ScB9N (R-3m), dilute Au solute / r2SCAN (remark: it replaces Sc) / solution energy at the solubility limit: 1.56 eV / misfit volume ΔV: 2.9 Å³ per solute atom
Mg2Ti2Ir3 (R-3m) / r2SCAN / shear modulus: 61.8 GPa / modulus of elasticity in tension: 161 GPa / Poisson ratio (ν): 0.31 / density: 10.2 g/cm³ / B: 137 GPa / universal anisotropic index: 0.39
2H-YCuO2 (P63/mmc), Va_O (q = 0) center / HSE06 / ΔM_tot per vacancy: 0.00 μ_B
Ag2ZnSnTe4 (I-4) / r2SCAN+rVV10 / principal component of the electric field gradient at the zinc site: -0.034 ×10²¹ V/m² / ηQ(Zn): 0.00 / absolute value of the nuclear quadrupole coupling constant of zinc: 0.101 MHz / highest-frequency Zn NQR line: 0.030 MHz / principal component of the electric field gradient at the tin site: -0.39 ×10²¹ V/m² / ηQ(Sn): 0.00
TaFeAl (Imma) / r2SCAN / volume per atom: 14.3 Å^3/atom
fcc Cu (111) grown on cubic K2Se (111) / r2SCAN+rVV10 (remark: this method failed a lab check: work of separation) / W_sep: 0.428 J/m2
CdZn2In2O6 (R3m), +3% biaxial strain in the (11-20) plane, other dimensions held / HSE06 / computed band gap: 1.83 eV
TaMn2 (P63/mmc) / r2SCAN / volume per atom: 14.2 Å^3/atom [expt.: volume 13.26 Å³/atom (diffraction)]
Cs2Ag2ZrTe4 (C222) / r2SCAN+rVV10 / average Bader volume per Cs atom: 39.0 Å³ / average Bader volume per Ag atom: 24.6 Å³ / average Bader volume per Zr atom: 16.8 Å³ / average Bader volume per Te atom: 45.5 Å³
PdPt15Cu4 (P4/mmm) / r2SCAN / lightness in the CIE L*a*b* color space: 89 / CIE a*: 0.00 / CIELAB yellow-blue coordinate b*: 4 / chroma C*: 4
Sr2CaTe3 (P-3m1), holes / r2SCAN + spin-orbit coupling / Seebeck coefficient S at T = 300 K and doping concentration 1e+18 cm⁻³: 458 μV/K / Seebeck coefficient S at T = 300 K and doping concentration 1e+19 cm⁻³: 264 μV/K / Seebeck coefficient S at T = 300 K and doping concentration 1e+20 cm⁻³: 101 μV/K
La2Zn15Al2 (R-3m) / r2SCAN / average partial charge on lanthanum by Bader partitioning: 1.36 e / average partial charge on zinc by Bader partitioning: -0.23 e / average partial charge on aluminum by Bader partitioning: 0.35 e
Pr5Si2O8(SeO3)3F (P-1) / r2SCAN / electron m* at 2° relative to the a axis: 2.3 mₑ / electron effective mass at 19° from the normal to the ac plane: 8.1 mₑ
TiTa2Nb6 (C2/m) / r2SCAN / elastic stiffness C11: 222 GPa / elastic stiffness C12: 146 GPa / elastic stiffness C13: 154 GPa / elastic stiffness C22: 221 GPa / elastic stiffness C23: 151 GPa / elastic stiffness C33: 214 GPa
HfSnSi2O7 (C2), F_O center, site 4c at 0.14 0.19 0.26 / r2SCAN with HSE06 band edges / (0/+) level relative to the valence band maximum: 2.68 eV / (0/+) level's depth below the conduction band minimum: 1.49 eV
V2Ni9Zn (P4/mmm) / r2SCAN / absolute value of the nuclear quadrupole coupling constant of zinc: 1.88 MHz / highest-frequency Zn NQR line: 0.565 MHz